r2SCAN+rVV10 run on Li₂Hg₂Te₃ [No. 44] finished: mean atomic volume = 29.5 Å³/atom
PBE run on Tl2ZnI2Cl2 [P21] finished: mean atomic volume = 37.4 Å³/atom
PBE run on rock-salt ZrN [Fm-3m], +3.6% biaxial strain in the (001) plane finished: mean atomic volume = 12.8 Å³/atom [measured: unstrained ZrN (Fm-3m): volume 11.99 Å³/atom (diffraction)]
LDA run on cubic Mg₂Sn finished: mean atomic volume = 25.0 Å³/atom [measured: volume 25.80 Å³/atom (diffraction)]
r2SCAN+rVV10 run on Ba₄Bi₃ [No. 220] finished: mean atomic volume = 42.5 Å³/atom [measured: volume 41.94 Å³/atom (diffraction)]
PET-OMAD-S (machine-learned potential) run on CrB-type NiB, -2.4% biaxial strain in the (100) plane finished: mean atomic volume = 7.7 Å³/atom [measured: unstrained NiB (Cmcm): volume 8.02 Å³/atom (diffraction)]
r2SCAN+rVV10 run on La₃Th [No. 194] finished: mean atomic volume = 34.9 Å³/atom
r2SCAN+rVV10 run on KLi₂Sb [No. 59] finished: mean atomic volume = 27.0 Å³/atom
r2SCAN+rVV10 run on Pb₃(AsO₄)₂ [No. 166] finished: mean atomic volume = 14.2 Å³/atom [measured: Pb3(AsO4)2 (P21/c): volume 15.04 Å³/atom (diffraction)]
PBE run on ordered Hf₀.₅Zr₀.₅C [No. 166] finished: mean atomic volume = 12.7 Å³/atom
r2SCAN run on KBaIrH₆ [No. 216] finished: mean atomic volume = 14.3 Å³/atom
r2SCAN+rVV10 run on Rb₃HSe₂O₈ [No. 15] finished: mean atomic volume = 16.5 Å³/atom [measured: Rb3HSe2O8 (C2): volume 16.71 Å³/atom (4 K, diffraction)]